face-centered cubic Pb: calculated and measured properties

Plasma energy. Calculations give 8.365 eV with LAK, 9.235 eV with optB86b-vdW, 8.8 eV with PBEsol+SOC, 9.452 eV with DFT-PBEsol, 9.413 eV with SCAN, 8.901 eV with DFT-PBE, 9.415 eV with DFT (LDA), 9.43 eV with DFT (r2SCAN), 9.578 eV with r2SCAN+rVV10 and 9.459 eV with WC. Measurements give 7.36 eV (Drude fit by eye to infrared optical constants).

Band gap. Calculations give 0.00 eV with MS2, 0.00 eV with BEEF-vdW, 0.00 eV with SCAN, 0.00 eV with LDA (VWN), 0.00 eV with DFT (r2SCAN), 0.00 eV with DFT (LDA), 0.00 eV with DFT-PBE, 0.00 eV with DFT-PBEsol, 0.00 eV with WC, 0.00 eV with HSE12s, 0.00 eV with LAK, 0.00 eV with r2SCAN+rVV10, 0.00 eV with hybrid DFT (HSE06) and 0.00 eV with AM05. In the lab it is 0 eV (a metal, no gap).

C44. Calculations give 18.3 GPa with r2SCAN+D4, 19.1 GPa with r2SCAN+rVV10, 19.7 GPa with hybrid DFT (HSE06), 17.2 GPa with DFT (r2SCAN), 12.17 GPa with LAK, 19.1 GPa with vdW-DF3-opt2, 14.96 GPa with EAM (force field), 19.76 GPa with DFT-PBEsol, 16.8 GPa with BEEF-vdW, 21.9 GPa with revPBE+D3, 21.26 GPa with DFT (LDA), 17.7 GPa with optB88-vdW, 20.7 GPa with MS2 and 16.8 GPa with DFT-PBE. Experiment gives 14 GPa (single crystal, 298 K), 14.9 GPa (single crystal, 298 K, adiabatic) and 14.41 GPa (single crystal, 293 K, isothermal).

Heat capacity at 300 K. Calculations give 26.36 J/(K mol Pb) with DFT (LDA), 26.41 J/(K mol Pb) with DFT-PBEsol, 26.66 J/(K mol Pb) with DFT-PBE, 26.73 J/(K mol Pb) with PET-OMAD-S (machine-learned potential) and 27.3 J/(K mol Pb) with DFT (r2SCAN). Measurements give 26.9 J/(mol K) (heat capacity, face-centered cubic).

Density. Calculations give 10.74 g/cm³ with DFT-PBE, 11.3 g/cm³ with r2SCAN+rVV10, 11.03 g/cm³ with DFT (r2SCAN) and 11.45 g/cm³ with DFT-PBEsol. Measurements give 11.35 g/cm³ (rolled) and 11.4 g/cm³ (fcc, 298 K).

Shear modulus. Calculations give 12.9 GPa with hybrid DFT (HSE06), 12.3 GPa with optB86b-vdW, 12.88 GPa with DFT (LDA), 12.9 GPa with PBE+D3, 10.5 GPa with revPBE, 12.3 GPa with DFT-PBEsol, 8.37 GPa with vdW-DF2, 13 GPa with HSE06+D3, 11.18 GPa with PBEsol+SOC, 11.1 GPa with DFT-PBE, 8.52 GPa with EAM (force field), 10.9 GPa with DFT (r2SCAN), 11.4 GPa with r2SCAN+D4 and 11 GPa with r2SCAN+rVV10. Experiment gives 5.4 GPa and 11.3 GPa (the geometric mean of Voigt's and Reuss's estimates, extrapolated to 0 K, by ultrasonic pulse echo, on single crystals).

Poisson's ratio. Calculations give 0.372 with AM05, 0.388 with DFT (r2SCAN), 0.373 with DFT-PBE, 0.373 with rev-vdW-DF2, 0.452 with EAM (force field), 0.391 with OFR2, 0.37 with hybrid DFT (HSE06), 0.366 with revTPSS, 0.377 with optB88-vdW, 0.385 with SCAN, 0.38 with DFT-PBEsol, 0.384 with DFT (LDA), 0.372 with HSEsol and 0.387 with r2SCAN+rVV10. Experiment gives 0.44 (fcc), 0.43 (298 K) and 0.45 (fcc).

Superconducting temperature. Calculations give 6.9 K with r2SCAN, by Allen and Dynes formula, 6.7 K with PBEsol+SOC, by Allen and Dynes formula, 6.2 K with r2SCAN, by McMillan's formula, 6.1 K with PBEsol+SOC, by McMillan's formula, 6.5 K with PBEsol+SOC and 6.7 K with DFT (r2SCAN). In the lab it is 7.22 K (zero field), 7.19 K (fcc, bulk metal) and 7.2 K (bulk).

Resistivity at 300 K. Calculations give 18 μΩ cm with DFT (r2SCAN) and 22 μΩ cm with PBEsol+SOC. Experiment gives 21 μΩ cm (chemical lead), 20.8 μΩ cm (293 K) and 20.6 μΩ cm (fcc, 293 K).

C11. Calculations give 60.35 GPa with DFT (LDA), 54.4 GPa with hybrid DFT (HSE06), 38.45 GPa with LAK, 56.7 GPa with revTPSS, 51.5 GPa with DFT (r2SCAN), 47.7 GPa with DFT-PBE, 49.9 GPa with optB88-vdW, 38.1 GPa with BLYP, 55.71 GPa with DFT-PBEsol, 48.93 GPa with MACE-MPA-0 (machine-learned potential), 43.9 GPa with revPBE, 51.9 GPa with vdW-DF3-opt2, 58.6 GPa with MS2 and 51.1 GPa with rev-vdW-DF2. In the lab it is 49.66 GPa (fcc, single crystal, 296 K, adiabatic), 46.6 GPa (fcc, 298 K), 48 GPa (fcc, single crystal) and 49.5 GPa (single crystal, 298 K, adiabatic).